DFT results

formula & symmetry & case & method & remark & result & expt. \\
\hline
zinc-blende AlAs & F-43m & -0.8% uniaxial strain along [001] & PBE+D3 & - & lowest zone-center optical phonon frequency (negative if imaginary) 351.6 cm⁻¹ & - \\
Ba2Nb4O7(001) slab & I4/mmm & - & r²SCAN+rVV10 & - & surface energy σ 0.77 J m⁻² & - \\
Zn4TeS3 & I-42m & start: r²SCAN & G0W0 from r²SCAN & - & minimum direct G0W0 band gap (r2SCAN starting point) 3.08 eV; offset of the smallest direct gap above the band gap in G0W0 starting from r2SCAN 0.00 eV & - \\
Y2PtZn & Fm-3m & - & r2SCAN & - & volumetric mass density 8.39 g/cm3; decomposition energy (negative if stable) 41 meV/atom; energy of cohesion 4.69 eV/atom; total density of states (TDOS) at EF 0.45 per eV per atom & - \\
NaBiTi2O6 & P-1 & - & a learned potential, harmonic, on a structure that the potential relaxed and DFT didn't & - & lowest Γ-point optical phonon frequency from a machine-learned potential (negative if imaginary) -111 cm⁻¹; ω_max(Γ) (MLIP, no LO-TO splitting) 893 cm⁻¹; MLIP-predicted frequency of the softest cell-doubling mode (negative for an unstable mode) -82 cm⁻¹; frequency of the most unstable phonon mode with a machine-learned interatomic potential (negative, or 0 if all modes are stable) -111 cm⁻¹; highest phonon frequency from a machine-learned interatomic potential 894 cm⁻¹ & - \\
MgF2 & Pbcn & - & r2SCAN & - & net magnetization 0.00 μB/atom & - \\
IrAsTe & Pmn21 & temperature: 300 & r2SCAN & - & four-phonon contribution to the total scattering rate of heat-carrying phonons at 300 K (BTE, r2SCAN) 3 %; κ-weighted median phonon MFP (r2SCAN, BTE, 300 K) 116.5 nm & - \\
WZ InAs & - & - & PET-OMAD-S (machine-learned potential) & - & K0 52 GPa & InAs (phase not stated): bulk modulus 57.9 GPa (293 K, from single-crystal elastic constants) \\
MgCdSTe & R3m & -1% biaxial strain in the (11-20) plane & PBE & doubtful & static εr 9.6 & - \\
SnPbTe2 & P4/mmm & - & PET-OMAD-S (machine-learned potential) & - & transverse acoustic velocity vT in polycrystalline form 1.678 km s⁻¹; θD^el 175.0 K & Pb0.50Sn0.50Te (alloy, NaCl structure, Fm-3m): Debye temperature 181.7 K (from elastic constants, from room-temperature elastic constants) \\
S2F2 & C2 & - & r²SCAN+D4 & - & calculated minimum vertical gap between the valence and conduction bands 3.84 eV & - \\
SrHgO2 & R-3 & - & r2SCAN & - & formation energy -1.83 eV/atom & - \\
BeB2 & F-43m & - & PBE & - & volumetric mass density 2.54 g/cm3; energy of cohesion 5.43 eV/atom & BeB2 (hexagonal, P6/mmm): density 2.42 g/cm³ (theoretical density) \\
ScTiBeSi2 & Cmcm & - & r2SCAN & - & volumetric mass density 3.53 g/cm3; energy of cohesion 5.01 eV/atom; total density of states (TDOS) at EF 0.47 per eV per atom & - \\
HfZrS4 & P2/m & two-dimensional structure, 2 layers & PET-MAD-S 1.6+D3(BJ) (machine-learned potential) & - & energy of cleavage 0.35 J m⁻² & - \\
TaAl2 & P6/mmm & - & PBEsol & without LO-TO splitting & top zone-centre optical mode 383 cm⁻¹ & - \\
HgF2 & Fm-3m & - & PBE+D3(BJ) & - & mean atomic volume 14.6 A^3/atom & volume 14.17 Å³/atom (diffraction) \\
L12 LaSn3 & - & on the lattice of LaPb3 & PBEsol & - & mean NN distance 3.451 Å; average Sn-site bond length (12 nearest neighbors) 3.451 Å & - \\
CsSc3Bi2Te2 & P3m1 & - & PBEsol & - & formation energy -0.98 eV/atom & - \\
SmSBr & P21/c & - & r²SCAN+rVV10 & - & volumetric mass density 5.38 g/cm3; decomposition energy (negative if stable) -7 meV/atom & density 5.35 g/cm³ (monoclinic, X-ray density) \\
Ca3GeTe4 & R3m & - & DD-r²SCANH with spin-orbit coupling & - & DD-r2SCANH minimum direct gap minus fundamental gap 0.00 eV & - \\
La3As4 & I-43d & - & PBEsol & - & net magnetization 0.00 μB/atom & - \\
ScBeB & P63/mmc & - & r2SCAN & - & calculated Eg 0.00 eV & - \\
K8TeSe3 & Pm-3m & - & PET-OMAD-S (machine-learned potential) & - & mean atomic volume 38.5 A^3/atom & - \\
Er2Ni2Ga(001) slab & Immm & - & RPBE & - & ΔE_ads of undissociated N2 at the RPBE level -0.30 eV & - \\
Na2HgS2 & P21/c & - & r²SCAN+rVV10 & - & volumetric mass density 4.51 g/cm3; decomposition energy (negative if stable) 7 meV/atom; energy of cohesion 2.74 eV/atom & - \\
YNiGeSi & Cmcm & - & r2SCAN & - & volumetric mass density 6.15 g/cm3; decomposition energy (negative if stable) -35 meV/atom; energy of cohesion 5.17 eV/atom; total density of states (TDOS) at EF 0.34 per eV per atom & - \\
Rb2SiH6 & Fm-3m & - & r²SCAN+rVV10 & - & calculated minimum vertical gap between the valence and conduction bands 2.96 eV & - \\
CsTlTiO3 & P21 & - & HSEsol & - & calculated Eg 4.08 eV & - \\
Li4Ni3Fe4O11 & Cm & - & r²SCAN+U & - & net magnetization 0.00 μB/atom & - \\
LiScRhGe & F-43m & - & PBEsol & - & volumetric mass density 6.45 g/cm3; total density of states (TDOS) at EF 0.70 per eV per atom & - \\
HgWO4 & C2/c & - & HSE06 & - & high-frequency relative permittivity 4.15; lowest optical phonon frequency ω_opt(Γ) 54 cm⁻¹; highest zone-centre vibrational frequency including the LO shift 993 cm⁻¹ & - \\